Simulation summary

[r2SCAN] tetragonal V2CrIr2CuAl2 [P-4m2, #115]: energy above hull = 62 meV/atom, cohesive energy = 5.31 eV/atom, states at Fermi level = 0.39 per eV per atom, unenhanced Sommerfeld coefficient = 7.36 mJ/(mol K²), density = 10.26 g/cm³, formation energy with spin-orbit coupling = -0.536 eV/atom
[r2SCAN+U] 8H-BaMnO3 [P63/mmc]: vibrational entropy (50 K) = 9.0 J/(mol K), vibrational entropy (100 K) = 29.0 J/(mol K), vibrational entropy (200 K) = 70.0 J/(mol K), vibrational entropy (298 K) = 105.0 J/(mol K), vibrational entropy (600 K) = 181.0 J/(mol K), vibrational entropy (1000 K) = 242.0 J/(mol K)
[r2SCAN] rhombohedral MoB3 [R-3m, #166]: isochoric heat capacity (50 K) = 2.4 J/(mol K), isochoric heat capacity (100 K) = 13.2 J/(mol K), isochoric heat capacity (200 K) = 38.4 J/(mol K), isochoric heat capacity (298 K) = 58.0 J/(mol K), isochoric heat capacity (600 K) = 84.8 J/(mol K), isochoric heat capacity (1000 K) = 93.6 J/(mol K)
[r2SCAN] monoclinic MgB2O4 [C2/c, #15]: vibrational entropy (50 K) = 0.7 J/(mol K), vibrational entropy (100 K) = 7.7 J/(mol K), vibrational entropy (200 K) = 33.6 J/(mol K), vibrational entropy (298 K) = 63.7 J/(mol K), vibrational entropy (600 K) = 146.3 J/(mol K), vibrational entropy (1000 K) = 224.7 J/(mol K)
[r2SCAN] tetragonal MgPd2Pt5 [I4/mmm, #139]: energy above hull = 0.0 meV/atom, cohesive energy = 5.14 eV/atom, states at Fermi level = 0.85 per eV per atom, unenhanced Sommerfeld coefficient = 16.00 mJ/(mol K²), density = 16.66 g/cm³, formation energy with spin-orbit coupling = -0.333 eV/atom
[r2SCAN] CdGeAsP [Cc]: vibrational entropy (50 K) = 18.8 J/(mol K), vibrational entropy (100 K) = 48.8 J/(mol K), vibrational entropy (200 K) = 98.4 J/(mol K), vibrational entropy (298 K) = 133.6 J/(mol K), vibrational entropy (600 K) = 200.0 J/(mol K), vibrational entropy (1000 K) = 250.4 J/(mol K)
[r2SCAN] orthorhombic Ti3NiIr2In2Ga [Amm2, #38]: energy above hull = 16 meV/atom, cohesive energy = 5.16 eV/atom, states at Fermi level = 0.22 per eV per atom, unenhanced Sommerfeld coefficient = 4.59 mJ/(mol K²), density = 10.31 g/cm³, formation energy with spin-orbit coupling = -0.644 eV/atom
[PBEsol+DMFT] cubic ordered Hf0.5Ti0.5Ir3 [Fm-3m, #225]: electronic heat capacity coefficient γ = 6.780 mJ/(mol K²)
[PBEsol] Sr2Sn [Fm-3m]: lowest optical phonon at the zone centre (negative if imaginary) = 108.4 cm⁻¹, mean linear thermal expansion coefficient at 300 K = 14.90 10⁻⁶/K, mean Grüneisen parameter at 300 K = 1.220, heat capacity at constant pressure at 300 K = 74.79 J/(mol K), entropy at 298.15 K = 141.72 J/(mol K)
[r2SCAN] tetragonal Ti3VPd12 [P4/mmm, #123]: energy above hull = 0.0 meV/atom, cohesive energy = 4.81 eV/atom, states at Fermi level = 0.20 per eV per atom, unenhanced Sommerfeld coefficient = 7.5 mJ/(mol K²), density = 10.36 g/cm³
[r2SCAN+rVV10] monoclinic SnI2O6F2 [P21, #4]: vibrational entropy (50 K) = 24 J/(mol K), vibrational entropy (100 K) = 73 J/(mol K), vibrational entropy (200 K) = 168 J/(mol K), vibrational entropy (298 K) = 246 J/(mol K), vibrational entropy (600 K) = 411 J/(mol K), vibrational entropy (1000 K) = 544 J/(mol K)
[r2SCAN] monoclinic Ni5Si3 [C2/c, #15]: energy above hull = 27 meV/atom, cohesive energy = 5.15 eV/atom, states at Fermi level = 0.49 per eV per atom, unenhanced Sommerfeld coefficient = 9.12 mJ/(mol K²), density = 7.02 g/cm³
[r2SCAN+rVV10] monoclinic Ba3Cd2As4 [C2/m, #12]: energy above hull = 0.0 meV/atom, cohesive energy = 3.46 eV/atom, states at Fermi level = 0.08 per eV per atom, unenhanced Sommerfeld coefficient = 1.80 mJ/(mol K²), density = 5.87 g/cm³
[r2SCAN+rVV10] orthorhombic Fr2S2 [Immm, #71]: isochoric heat capacity (50 K) = 60.4 J/(mol K), isochoric heat capacity (100 K) = 80.8 J/(mol K), isochoric heat capacity (200 K) = 91.6 J/(mol K), isochoric heat capacity (298 K) = 95.6 J/(mol K), isochoric heat capacity (600 K) = 98.4 J/(mol K), isochoric heat capacity (1000 K) = 99.2 J/(mol K)
[r2SCAN] cubic SrPt4Bi [F-43m, #216]: energy above hull = 101 meV/atom, cohesive energy = 4.98 eV/atom, states at Fermi level = 0.78 per eV per atom, unenhanced Sommerfeld coefficient = 11.10 mJ/(mol K²), density = 15.33 g/cm³, formation energy with spin-orbit coupling = -0.454 eV/atom
[PBEsol+DMFT at 600 K with a fixed double counting, paramagnetic] monoclinic CoSi [P21/c, #14], double counting: fixed, bands: pbesol, kelvin: 600: paramagnet's gap by DMFT = 0.0 eV, mass enhancement by DMFT = 1.26, electronic heat capacity coefficient γ by DMFT, per formula unit = 0.6 mJ/(mol K²), paramagnet's largest lasting local moment along one axis by DMFT = 0.00 μB, largest instantaneous local moment along one axis by DMFT = 1.32 μB [measured: CoSi (B20, P213): Sommerfeld coefficient 1.1 mJ/(mol K²)]
[r2SCAN] monoclinic Ca3Zr2SnN6 [C2/m, #12]: vibrational entropy (50 K) = 10 J/(mol K), vibrational entropy (100 K) = 49 J/(mol K), vibrational entropy (200 K) = 148 J/(mol K), vibrational entropy (298 K) = 234 J/(mol K), vibrational entropy (600 K) = 419 J/(mol K), vibrational entropy (1000 K) = 566 J/(mol K)
[r2SCAN] cubic perovskite BaNbO3 [Pm-3m, #221], external pressure of 10 GPa: lowest optical phonon at the zone centre (negative if imaginary) = 153.3 cm⁻¹, mean linear thermal expansion coefficient at 300 K = 4.893 10⁻⁶/K, mean Grüneisen parameter at 300 K = 1.333, heat capacity at constant pressure at 300 K = 100.15 J/(mol K), entropy at 298.15 K = 102.30 J/(mol K)
[r2SCAN+rVV10] PdTiSe4 [P2/m]: energy above hull = 72 meV/atom, cohesive energy = 4.10 eV/atom, states at Fermi level = 0.25 per eV per atom, unenhanced Sommerfeld coefficient = 3.48 mJ/(mol K²), density = 5.84 g/cm³
[r2SCAN] tetragonal HfRhPt2 [P4/mmm, #123]: energy above hull = 0.0 meV/atom, cohesive energy = 6.87 eV/atom, states at Fermi level = 0.72 per eV per atom, unenhanced Sommerfeld coefficient = 6.76 mJ/(mol K²), density = 17.81 g/cm³, formation energy with spin-orbit coupling = -1.064 eV/atom
[PBEsol+DMFT] cubic HfNbMn2 [Fm-3m, #225]: electronic heat capacity coefficient γ = 12.412 mJ/(mol K²)
[r2SCAN] tetragonal Al2MoO6 [P42/mnm, #136]: isochoric heat capacity (50 K) = 9.0 J/(mol K), isochoric heat capacity (100 K) = 39.6 J/(mol K), isochoric heat capacity (200 K) = 109.8 J/(mol K), isochoric heat capacity (298 K) = 153.9 J/(mol K), isochoric heat capacity (600 K) = 201.6 J/(mol K), isochoric heat capacity (1000 K) = 216.0 J/(mol K)
[r2SCAN+rVV10] tetragonal NaPb2AcSe4 [I4/mmm, #139]: vibrational entropy (50 K) = 76.0 J/(mol K), vibrational entropy (100 K) = 174.4 J/(mol K), vibrational entropy (200 K) = 300.0 J/(mol K), vibrational entropy (298 K) = 377.6 J/(mol K), vibrational entropy (600 K) = 515.2 J/(mol K), vibrational entropy (1000 K) = 616.8 J/(mol K)
[PBEsol+DMFT] TaPd [P4/mmm]: electronic heat capacity coefficient γ = 3.558 mJ/(mol K²)
[r2SCAN] cubic Zr3Sn [Pm-3m, #221]: energy above hull = 30 meV/atom, cohesive energy = 5.48 eV/atom, states at Fermi level = 0.98 per eV per atom, unenhanced Sommerfeld coefficient = 9.24 mJ/(mol K²), density = 7.31 g/cm³, formation energy with spin-orbit coupling = -0.393 eV/atom
[r2SCAN+rVV10, harmonic] hexagonal ordered Rb0.5Na0.5Hg2 [P6/mmm, #191]: ratio of the lowest phonon gap's upper edge to its lower (1 if there is no gap) by r2SCAN = 1.23, zero-point energy by r2SCAN = 12.6 meV per atom, vibrational entropy at 298 K by r2SCAN = 171.3 J/(mol K)
[r2SCAN, harmonic, at constant volume] OII-HfO2: harmonic heat capacity at 298 K by r2SCAN = 55.5 J/(mol K) [measured: HfO2 (P21/c): heat capacity 60.3 J/(mol K) (298.15 K, evaluated compilation)]
[r2SCAN] tetragonal MnGa3 [P42/mnm, #136]: energy above hull = 66 meV/atom, cohesive energy = 3.03 eV/atom, states at Fermi level = 0.14 per eV per atom, unenhanced Sommerfeld coefficient = 1.28 mJ/(mol K²), density = 6.61 g/cm³
[PBEsol+DMFT] triclinic C10H8Br2F2Sb2Ni [P-1, #2]: electronic heat capacity coefficient γ = 36.38 mJ/(mol K²)
[PBEsol+DMFT] HfFeBC [P4/nmm], +4.5% biaxial strain in the (001) plane (remark: not the ground state): electronic heat capacity coefficient γ = 15.604 mJ/(mol K²)
[PBEsol+DMFT] tetragonal LaCoAs [I41md, #109]: electronic heat capacity coefficient γ = 13.689 mJ/(mol K²)
[r2SCAN] tetragonal Ba4Sr3Zn [P4/mmm, #123]: energy above hull = 7 meV/atom, cohesive energy = 1.93 eV/atom, states at Fermi level = 0.71 per eV per atom, unenhanced Sommerfeld coefficient = 13.44 mJ/(mol K²), density = 3.35 g/cm³